Computed values

compound, space group, case, functional, volume [Å³/atom], lab value
Zr2MoIn, Fm-3m, -, DFT-r2SCAN, 20.3, -
VMg2I6, P-31m, -, PET-OMat-S+D3(BJ) (machine-learned potential), 32.4, -
K3MgZn2P3O12, C2, -, SevenNet-l3i5 (machine-learned potential), 16.6, -
YbGdSe3, Cmcm, -, r2SCAN+rVV10, 25.4, -
CdH2, P42/mnm, -, DFT-r2SCAN, 11.7, -
V7TiMnAg7O8F32, P1, -, HSEsol, 13.1, -
Ag2SrSe2, P-3m1, -, r2SCAN+rVV10, 24.4, -
RuPSe, P21/c, "biaxial ε∥ = +0.75%, (001) plane", BLYP, 18.3, -
AlIr2Ca2, Immm, -, PET-OMAD-S (machine-learned potential), 20.0, -
Ca2P2S6, R-3, -, r2SCAN+rVV10, 23.6, -
ordered Cd1.5Zn0.5Au, P4/mmm, -, DFT-r2SCAN, 18.7, -
BaCuSn, Imm2, -, rev-vdW-DF2, 28.9, -
Al3CuAg2, Cmmm, -, PET-OMat-S (machine-learned potential), 15.7, -
V5S4, I4/m, "biaxial ε∥ = +2.4%, (100) plane", MACE-MPA-0 (machine-learned potential), 14.4, unstrained V5S4 (I4/m): volume = 14.47 Å³/atom (diffraction)
Cu7Pd3, C2/m, [001] axis strained uniaxially by +2.4%, HISS, 13.1, -
AlCdON, Pmc21, -, DFT-r2SCAN, 13.0, -
Mo2IrRh, P4/mmm, +2.4% biaxial strain in the (001) plane, MS2, 14.9, -
Sc5Sb, Cmmm, -, MACE-MPA-0 (machine-learned potential), 23.4, -
CuPtHf4, P4/mmm, -, DFT-r2SCAN, 19.0, -
Al3PAs2, Imm2, under an applied pressure of 2 GPa, DFT-PBEsol, 21.5, -
V3Al5Be4O16, P21/m, -, r2SCAN+U, 8.7, -
Fe4Ti2ZrAs4, Pm, -, DFT-r2SCAN, 15.8, -
Cu4ZrHf2Ge4, Immm, -, DFT-r2SCAN, 15.5, -
CrGeO4, Cmmm, -, DFT-r2SCAN, 9.4, -
MoSiO2, P3m1, -, r2SCAN+rVV10, 11.4, -
CeZnB5O10, P21/c, -, r2SCAN+U, 9.3, volume = 9.29 Å³/atom (diffraction)
Sr2AlInSn3, Cm, 1 + 1 superlattice, DFT-r2SCAN, 29.4, -
Ni3Pt7B, P3m1, -, DFT-r2SCAN, 13.6, -
ordered Mg0.25Hg0.5Zn0.25Se, R3m, -, rVV10, 28.3, -
W2CdSrO8, I-4, -, DFT-PBEsol, 13.4, -
TcSn2O6, P-31m, -, DFT-r2SCAN, 11.5, -
Be2Pb3S3Se2, R-3m, -, r2SCAN+SOC, 21.3, -